Simulation summary

Task: estimate the r2SCAN+U result for Co-åkermanite (Ca2CoSi2O7).
Answer: atomic volume 12.8 Å³/atom
When it is measured, the volume is 12.89 Å³/atom (297 K, diffraction).

Q: What does r2SCAN+U give for CeIn3Cl6 (space group P21/c)?
A: The Ce atomic magnetic moment μ(Ce) is 0.99 μ_B.

Q: What does HSEsol give for Au(Pd) (site 5 of 7) in Pd13Ag3 (space group #38) (substituted fraction x = 1/26)?
A: The density of electronic states g(E) within roughly 0.4 eV on either side of the Fermi level is 0.950 states/eV per atom.

Q: What does r²SCAN give for Ta4CrMn (space group #123)?
A: The magnitude of the spin contribution to the chromium magnetic moment in the presence of SOC is 0.39 μ_B and the net μ_spin (SOC) is 0.28 μB per formula unit.

Q: What does HSE give for C6H8N4 (space group #33)?
A: The calculated smallest valence-to-conduction band separation at the same k-point is 2.15 eV and the calculated band gap in the presence of spin-orbit coupling is 2.12 eV.

Q: What does r²SCAN give for Ga4Al2Bi (space group #12)?
A: The bulk modulus B is 53 GPa.

Task: estimate the HSE result for KAcPtO3 (space group #12).
Answer: calculated smallest valence-to-conduction band separation at the same k-point 2.77 eV, calculated band gap in the presence of spin-orbit coupling 2.16 eV and calculated minimum direct band gap with spin-orbit coupling 2.76 eV

Task: estimate the r2SCAN + SOC result for electrons in MnAlSi (space group Pnma) (remark: The undoped crystal's own electrons and holes change the coefficient by 10 μV/K or more up to 10¹⁸ per cm³ at 600 K and up to 10¹⁹ at 900 K, and the second set's often at heavier doping and lower temperature too. Those values hang on the gap, and on giving electrons and holes the same relaxation time).
Answer: maximum PF/τ at room temperature 32 ×10¹⁰ W/(m K² s), maximum PF/τ at 600 K 68 ×10¹⁰ W/(m K² s) and maximum PF/τ at 900 K 86 ×10¹⁰ W/(m K² s)

Q: What does r²SCAN give for Mg8PtAg2 (space group #12)?
A: The G is 26.0 GPa, the Young's modulus of elasticity is 67.2 GPa, the Poisson coefficient is 0.29, the theoretical density is 4.67 g/cm³, the modulus of hydrostatic compression is 53.1 GPa and the universal elastic anisotropy (AU) is 0.86.

Task: estimate the HISS result for Y6PdPtAg4 (space group #139).
Answer: calculated E_gap 0.00 eV

Task: estimate the r2SCAN+rVV10 result for a (311)-oriented spinel CdAl2S4 surface.
Answer: surface energy γ 0.77 J m⁻²

Q: What does GGA-PBEsol give for TiNiSb (space group F-43m)?
A: The atomic volume is 16.9 Å³/atom.
Experimentally, it has a volume of 16.87 Å³/atom (diffraction).

Task: estimate the r²SCAN result for Sc4GeTe3 (space group #65).
Answer: E_f -1.27 eV atom⁻¹

Task: estimate the HSE result for Na2Ca3NpS6 (space group #12).
Answer: calculated E_gap 2.83 eV

Q: What does DFT-LDA give for Hf3Pd (space group #123)?
A: The minimum optical phonon frequency ω_min at the Γ point (imaginary modes negative) is 96.28 1/cm.

Q: What does r²SCAN give for Sc2Co (space group #139)?
A: The Drude plasma frequency is 3.15 eV, the r.m.s. Fermi speed is 4.27 ×10⁵ m/s, the λ × ρ0 is 22.4 ×10⁻¹⁶ Ω m² and the spin polarisation of the current is 100 %.